First-principles data

Formula; Symmetry; System; Method; Remark; Result; lab value
MnU2; P6/mmm; -; DFT-PBEsol; -; magnetic moment per atom 0.40 μB per atom; -
amorphous Si58Al32B10 oxide; -; -; r2SCAN+rVV10; a learned potential made the glass; "glass-limit thermal conductivity at 300 K from Cahill's formula 1.1 W/mK; Cahill minimum lattice thermal conductivity κ_min at high temperature 1.3 W/mK; speed of sound (longitudinal) 6.32 km s⁻¹; transverse elastic wave velocity 3.60 km s⁻¹"; -
O6Sr2VZr; Pnma; -; r2SCAN+U; -; magnetic moment per atom 0.00 μB per atom; -
Na2BaSi4; Ima2; -; r2SCAN shifted to the HSE06 gap; -; "computed absorption threshold measured from the band-gap energy 0.31 eV; absorption threshold for vertical transitions at α = 10 μm⁻¹ 2.03 eV; direct-transition absorption coefficient α(589 nm) 12 per μm; η_max of an ideal 0.5 μm thick solar cell (direct transitions only) 22.8 %"; -
TbCrO4; I41/amd; -; DFT-r2SCAN; -; volume per atom 13.3 Å³ per atom; volume = 13.44 Å³/atom (diffraction)
MgMoO6Te; P2_12_12; F_{O} center, 4c position, (x, y, z) = (0.22, 0.67, 0.11); DFT-HSE06; -; "(+/0) charge transition level above the VBM 3.43 eV; donor ionization energy (+/0) 0.76 eV; acceptor ionization energy (0/−) 3.54 eV; (0/−) charge transition level below the CBM 0.65 eV"; -
CrGaMgO4; P4_122; -; r2SCAN+U; -; "O 2p orbital occupancy per atom 5.1; VBM-referenced center of mass of the occupied O 2p partial DOS -3.18 eV"; -
CeO6PdRa2; Fm-3m; -; DFT-HSE06; -; "computed Eg^dir 3.17 eV; computed band gap with SOC 3.09 eV; computed smallest same-k valence-to-conduction gap with SOC 3.09 eV"; -
AgGaSTe; I2_12_12_1; -; r2SCAN+SOC; -; computed band gap Eg 0.99 eV; -
NiRhSr2; R3m; -; r2SCAN+rVV10; -; computed monolayer band gap 0.00 eV; -
Al3Au2HfPtZr2; Amm2; -; DFT-r2SCAN; metallic, and in good metals electrons carry most of the heat; "B/G ratio 2.01; longitudinal wave velocity 4.96 km s⁻¹; S-wave velocity VS 2.71 km s⁻¹; average sound velocity 3.02 km s⁻¹; ΘD 343 K; minimum lattice thermal conductivity 0.84 W/mK"; -
TaZn3; Pm-3m; (311) surface; DFT-PBEsol; -; WF 4.17 eV; -
CaF2; Pnma; Ga_{Ca} center, 1/8 substitution; r2SCAN-L; -; "total spin magnetic moment of the cell 1 Bohr magnetons; maximum site-projected spin moment 0.491 Bohr magnetons"; -
YLuC3N6; Cm; on the lattice of YScC3N6; HSE06+BSE; doubtful; "exciton binding energy (lowest direct state) 0.779 eV; EX (lowest bright state) 3.086 eV"; -
As2AuO7Sc; C2; -; DFT-r2SCAN; -; "conduction-band effective mass at 6° from [101] 0.41 mₑ; electron effective mass at 22° from the c axis 0.60 mₑ; electron effective mass along b 0.70 mₑ"; -
FeCH3PO3·H2O; P2_1; -; r2SCAN+rVV10; -; "magnetic transition temperature from mean-field theory (MFT) 35 K; Curie–Weiss temperature -56 K; magnon bandwidth 6.1 meV; maximum spin-wave velocity 2.2 km s⁻¹"; -
Au2F8Mn; P2_1/c; -; r2SCAN+U; -; "conduction-band effective mass at 27° from [101] 1.0 mₑ; conduction-band effective mass at 10° from [10−1] 2.7 mₑ"; -
Se4TeZr; C2/m; (100) in-plane biaxial strain of +1.5%; HSE06+D3; -; "cell parameter a 14.13 angstrom; unit cell dimension b 3.895 angstrom; c-axis length 6.882 angstrom; theoretical density 5.349 g cm⁻³; mean nearest-neighbour distance 2.719 angstrom; minimum first-shell coordination distance d_min of Te 2.768 angstrom"; -
MgCo2V2O8; C2/m; -; r2SCAN+U; -; magnetic moment per atom 0.00 μB per atom; -
LiPbRhTi; F-43m; at a pressure of 2.5 GPa; DFT-PBEsol; -; "softest optical mode frequency at q = 0 (negative if unstable) 170.6 cm-1; average high-frequency dielectric constant 22.41; mean long-wavelength refractive index 4.734; extraordinary minus ordinary refractive index 0.000"; -
BrF3Th; Pnma; -; r2SCAN shifted to the HSE06 gap; -; "refractive index na at 589 nm 1.82; refractive index along the b axis at 589 nm 1.87; nc(589 nm) 1.82"; -
Rh(111) (Fm-3m) on ZnAl2S4(110) (Fd-3m); -; -; r2SCAN+rVV10; -; "minimum interfacial distance 2.18 angstrom; interfacial dipole shift 0.18 eV"; -
AuSn2In; I4/mmm; -; AM05; doubtful; mean magnitude of the group velocity on the Fermi surface 11.14 10⁵ m/s; -
Sc6Ni2Te; Immm; -; DFT-r2SCAN; -; computed band gap Eg 0.00 eV; -
B2PtRh; I-4m2; -; DFT-HSE06; -; softest optical mode frequency at q = 0 (negative if unstable) 121.0 cm-1; -
Y2AuTe; Cmcm; -; DFT-r2SCAN; -; "theoretical density 7.80 g cm⁻³; formation energy ΔEcp relative to the most competing phases 28 meV/atom; cohesive energy Ec 4.73 eV/atom; DOS at the Fermi level 0.48 per eV per atom"; -
As2NdNi2; I4/mmm; (001) surface, terminated by a half layer of Nd over As; DFT-r2SCAN; -; WF 2.42 eV; -
K6Mo4O21U2; P-1; -; DFT-r2SCAN; -; E(VB) − E(VB−1) 0.12 eV; -
Al8CrIr2; Immm; -; DFT-r2SCAN; -; "plasma frequency 2.63 eV; √⟨v_F²⟩ 5.92 ×10⁵ m/s; ρ0 × λ 44.2 ×10⁻¹⁶ Ω m²; smallest intraband plasma frequency 0.96 eV; maximum plasma frequency 4.19 eV; resistivity × MFP along the best axis 18.1 ×10⁻¹⁶ Ω m²"; -
Fe(110) (Im-3m) on TlBiTe2(0001) (R-3m); -; -; r2SCAN+rVV10; -; "minimum interfacial distance 2.48 angstrom; interfacial dipole shift 1.81 eV"; -
CrGaV; P3m1; -; DFT-r2SCAN; The state that began with all its spins parallel has lost its moments, and lies 63 meV per spin above this order in r2SCAN, which is far less than parallel spins do in the model. So its spins don't follow the model, and none of these values can be relied on; "AFM–PM transition temperature TN 1580 K; magnetic transition temperature from mean-field theory (MFT) 2390 K; Curie–Weiss temperature -3990 K; magnon bandwidth 755 meV; maximum spin-wave velocity 200 km s⁻¹"; -
C12H8FeN2; P2_1/m; -; DFT-r2SCAN; -; r2SCAN band gap without spin-orbit coupling 2.79 eV; -